Computed values

a film of SrWO4(101) [I41/a] on CaIn2P2(0001) [P63/mmc] was studied in r2SCAN+rVV10 with HSE06 band edges, where its valence offset (film less substrate) equals -3.97 eV and its conduction offset (film less substrate) equals 0.84 eV.
As measured, BiCuW2O8 (P-1) has a smallest direct gap of 1.97 eV (triclinic, powder, steady-state photoluminescence). triclinic BiCuW2O8 (bismuth copper tungsten oxide) (space group #2) was studied in r2SCAN + SOC, where its r2SCAN gap with the coupling equals 0.93 eV.